orthorhombic K3SbS4 / HSE06+D3 / calculated minimum direct band gap 3.51 eV
Mn3Fe2WP6O24 (P1, #1) / HSE06 / calculated energy gap 1.62 eV
Ge8SiC (Imm2, #44), neutral Ge vacancy (site 7 of 8), 50-atom simulation cell / GFN1-xTB (tight binding) / density of states within about 0.4 eV of the Fermi energy 0.179 states/eV per atom
beta-ReCl4 / r2SCAN+rVV10 / phonon contribution to the Helmholtz free energy (T = 50 K) 35 meV/atom / phonon contribution to the Helmholtz free energy (T = 100 K) 31 meV/atom / phonon contribution to the Helmholtz free energy (T = 200 K) 12 meV/atom / phonon contribution to the Helmholtz free energy (T = 298 K) -17 meV/atom / phonon contribution to the Helmholtz free energy (T = 600 K) -148 meV/atom / phonon contribution to the Helmholtz free energy (T = 1000 K) -381 meV/atom
Mg2ScO5B (Pbam, #55) / r2SCAN shifted to the HSE06 gap / refractive index at 589 nm for light polarized along a 1.78 / refractive index at 589 nm for light polarized along b 1.74 / refractive index n in the crystallographic c direction at λ = 589 nm 1.79
TlAu2Sb (P-6m2, #187) / r2SCAN / compression modulus 77 GPa
In2Rh2Ba (P4/nmm, #129) / r2SCAN / mean Bader effective charge Q_B of Ba 1.27 e / mean Bader effective charge Q_B of Rh -0.93 e / mean Bader effective charge Q_B of In 0.29 e
MoY3O6 (R-3, #148) / r2SCAN+U and HSE06 / strongest infrared line wavenumber 347 1/cm / I_IR of the strongest band 1505 km/mol / sum of infrared (IR) band intensities 8105 km/mol / highest infrared-active longitudinal optical mode frequency 645 1/cm
PuAc2Cs2O6 (C2/m, #12) / r2SCAN / d_NN(Pu–O) 2.22 Å / d_NN(Ac–O) 2.48 Å / d_NN(Cs–O) 3.11 Å
MgGa2GeN4 (I-4) / PET-MAD-S 1.6 (machine-learned potential) / C44 149.0 GPa / Poisson's ratio ν_H in the Hill approximation 0.251 / longitudinal wave speed c_L in a polycrystal 7.732 km/s / S-wave velocity of the polycrystalline material 4.461 km/s / Debye characteristic temperature from elastic data 652.8 K
Al3CuIr2Sc3 (P-62m, #189) / r2SCAN / d_NN(Cu–Al) 2.51 Å / d_NN(Ir–Al) 2.64 Å / d_NN(Sc–Ir) 2.77 Å
AuTi6As2 (P-62m, #189) / r2SCAN / modulus of rigidity 74.1 GPa / Young's modulus of elasticity 190 GPa / transverse contraction ratio 0.28 / D_calc 7.07 g/cm3 / bulk modulus 144 GPa / universal elastic anisotropy (A_U) 0.13
Mo5V6Ti (Cmmm, #65) / r2SCAN / magnetic moment 0.13 μB per atom
CuRh4 (I4/mmm, #139) / PBEsol / density of states within about 0.4 eV of the Fermi energy 1.281 states/eV per atom
Sn2Rh3Y (P6/mmm, #191) / r2SCAN / electronic density of states N(E_F) with SO coupling 0.38 per eV per atom
HfPtNiO6 (P42nm, #102) / r2SCAN+U / elastic stiffness constant C11 201 GPa / elastic stiffness constant C12 146 GPa / elastic stiffness constant C13 133 GPa / elastic stiffness constant C33 331 GPa / elastic stiffness constant C44 81.6 GPa / elastic stiffness constant C66 161 GPa
BiAuCs2 (Cmcm, #63) / Hartree-Fock / volume per atom 52.4 Å³ per atom
Cr2MnO8 (P-3, #147) / r2SCAN+U+rVV10 / ΔE_f -1.54 eV per atom
Ga4Al2O9 (P-3c1) / r2SCAN / mass-specific isochoric heat capacity at 298 K 0.552 kJ/(kg K)
Ti2VAuC (P4/mmm) / r2SCAN / compression modulus 185 GPa
2H-WSe2 (P63/mmc, #194), holes / r2SCAN + spin-orbit coupling (remark: The undoped crystal's own electrons and holes change the coefficient by 10 μV/K or more up to 10¹⁸ per cm³ at 900 K, and the second set's often at heavier doping and lower temperature too. Those values hang on the gap, and on giving electrons and holes the same relaxation time. r2SCAN usually makes a gap too narrow. HSE06 gives these bands a gap of 1.40 eV) / peak relaxation-time-normalized power factor at room temperature 10 ×10¹⁰ W/(m K² s) / peak relaxation-time-normalized power factor at 600 K 24 ×10¹⁰ W/(m K² s) / peak relaxation-time-normalized power factor at 900 K 38 ×10¹⁰ W/(m K² s)
CdC12N2H10Br2 (P-1, #2) / r2SCAN+rVV10 / volume per atom 11.3 Å³ per atom [expt.: volume = 11.89 Å³/atom (295 K, diffraction)]
Ba2Mg(BO3)2 (R-3m), at 300 K / r2SCAN / upper cut-off frequency enclosing 50% of the integrated spectral thermal conductivity κ(ω) 71 1/cm / upper cut-off frequency enclosing 90% of the integrated spectral thermal conductivity κ(ω) 257 1/cm
WNb (Fd-3m, #227) / r2SCAN / ΔE_f -0.06 eV per atom